formula & space group & system & theory & volume [Å³/atom] & lab value \\
\hline
ordered Sr0.5Ca0.5SnO3 & #123 & - & DFT (PBEsol) & 13.2 & - \\
K3CrPu2Te6 & #12 & - & r2SCAN+rVV10 & 34.2 & - \\
TiNF & P21/c & no spin & r2SCAN meta-GGA & 12.2 & - \\
BaCaIrZn6 & #156 & - & HISS & 20.4 & - \\
C16H22Br6F2P2Sn & #2 & - & rVV10 & 13.3 & - \\
normal spinel MgAl2O4 & - & - & r2SCAN, at 300 K with vibrations & 9.5 & volume 9.45 Å³/atom (diffraction) \\
Hg2Zn4S5Se & #160 & - & Stillinger-Weber (force field) & 22.0 & - \\
CsRbBr2F2 & I4mm & at 2 GPa & B3LYP+SOC & 28.3 & - \\